Simulation summary

monoclinic AsGa$_3$InSb$_3$ (Cm) / DFT-HSE06 / calculated band gap: 0.00 eV
rhombohedral Ga$_4$HgP$_4$Se (R3m) / DFT-r2SCAN / electron density of states mass: 0.12 m_e / effective density of conduction states at 300 K: 9.9e+17 per cm³ / distance to the next conduction band: 0.16 eV / hole mass: 1.1 m_e / hole density of states mass: 2.0 m_e / effective density of valence states at 300 K: 7.1e+19 per cm³
monoclinic Br$_4$Cl$_2$Ga$_2$Zr (C2/m) / r²SCAN+rVV10 / field gradient Vzz (Cl): 6.59 ×10²¹ V/m² / field gradient's asymmetry (Cl): 0.25 / quadrupole coupling size (Cl): 13.0 MHz / highest NQR line (Cl): 6.58 MHz
orthorhombic BeSeO$_3$·H$_2$O (P2$_1$2$_1$2$_1$), C incorporated on the O sublattice (C$_\text{O}$), crystallographic site 4a located at 0.21, 0.83, 0.88 / r²SCAN with HSE06 band edges / unpaired electrons (charge -2): 0.00
tetragonal Ca$_2$F$_2$OSe$_2$Zn$_2$ (I4/mmm) / SevenNet-l3i5 (machine-learned potential) / volume: 16.8 Å³ per atom
WMo3Te2Se6 (P3m1), at 300 K / r²SCAN+rVV10 / median free path (heat carriers): 120 nm / median speed (heat carriers): 2.6 km/s / median lifetime (heat carriers): 37 ps
tetragonal CsMnP (P4/nmm) / r²SCAN+rVV10 and HSE06 / static dielectric constant: 10.3
Pd$_{0.254}$Cu$_{0.746}$ (Fm$\bar{3}$m), substitutionally disordered alloy / DFT-r2SCAN / mean nearest neighbour distances (Pd–Pd): 2.68 Å / mean nearest neighbour distances (Pd–Cu): 2.61 Å / mean nearest neighbour distances (Cu–Cu): 2.58 Å
tetragonal Ba$_2$MoO$_6$Ti (I4/mmm) / r²SCAN+U / gap slope with pressure: -12.7 meV/GPa / calculated gap slope with log volume: 2.24 eV / calculated least direct gap slope with log volume: 1.70 eV / log moment slope with log volume: 0.45 / hydrostatic bulk modulus: 176 GPa
hexagonal OsRe$_6$Ru (P$\bar{6}$m2) / DFT-r2SCAN / density: 20.22 g/cm³ / states at Fermi level: 0.756 per eV per atom
cubic BiNaO$_6$PbTi (F$\bar{4}$3m) / DFT-r2SCAN / formation energy: -1.85 eV per atom
A15 Nb3Ge (Pm-3n), +3% uniaxial strain along [001], other dimensions held / WC / density of states within about 0.2 eV of the Fermi level: 1.292 states/eV per atom / uniaxial stress, positive in tension: 7.590 GPa
tetragonal Cd$_2$CuScTe$_4$ (I$\bar{4}$2m) / DFT-PBEsol / mean electron effective mass: 0.51 electron masses
trigonal As$_{16}$Ba$_4$Ga$_4$K$_3$Mn$_{12}$ (P$\bar{3}$m1) / DFT-r2SCAN / shear modulus: 28 GPa / Young's modulus: 69 GPa
P6$_3$/mmc Ti(0001)/Fm$\bar{3}$m RbI(100), fit 3 / r²SCAN+rVV10 with HSE06 band edges (remark: this method failed a lab check: a barrier's change between two metals on one substrate) / electron barrier: 0.674 eV / hole barrier: 3.93 eV
orthorhombic CuO$_3$Sr$_2$ (Immm), biaxially strained by -1.5% in the (100) plane / DFT-PBEsol / density of states within about 0.2 eV of the Fermi level: 0.115 states/eV per atom / energy relative to the unstrained cell: 6.136 meV/atom / mean in-plane stress, positive in tension: -4.367 GPa
orthorhombic Br$_2$Cs$_5$P$_2$ (Cmce) / r²SCAN+rVV10 / formation energy: -1.19 eV per atom
C2GeSi (R3m), -3% biaxial strain in the (0001) plane, other dimensions held / r²SCAN+rVV10 / mean distance to the nearest neighbour: 1.830 Å / shortest distance from Si to its first shell of neighbours: 1.781 Å / longest distance from Si to its first shell of neighbours: 1.832 Å
monoclinic CmCH (C2/m) / DFT-r2SCAN / formation energy with spin-orbit coupling: -0.463 eV/atom / states at Fermi level with spin-orbit coupling: 0.24 per eV per atom
baddeleyite-type NNbO, evaluated at temperature T = 300 K / DFT-r2SCAN / lattice thermal conductivity (a): 19 W/(m K) / lattice thermal conductivity (b): 20 W/(m K) / lattice thermal conductivity (c): 19 W/(m K)
tetragonal AuY$_2$Zn$_3$ (P4mm) / HSE12 (remark: without LO-TO splitting) / highest zone-center phonon frequency: 167 cm⁻¹
hexagonal In$_3$LaPd$_2$ (P6/mmm) / DFT-r2SCAN / mean Bader charge (La): 1.54 e / mean Bader charge (Pd): -0.81 e / mean Bader charge (In): 0.02 e
tetragonal BaN$_2$Zr (I$\bar{4}$2d) / DFT-HSE06 / calculated band gap: 3.14 eV [lab value: BaN2Zr (P4/nmm): band gap 1.97 eV (polycrystal, optical absorption edge)]
orthorhombic B$_7$Li$_5$O$_{14}$Rb$_2$ (Ama2) / DFT-r2SCAN (remark: signs depend on the cell's orientation) / piezoelectric strain coefficient (d15): -2.6 pC/N / piezoelectric strain coefficient (d24): -0.2 pC/N / piezoelectric strain coefficient (d31): -1.7 pC/N / piezoelectric strain coefficient (d32): -1.1 pC/N / piezoelectric strain coefficient (d33): 3.1 pC/N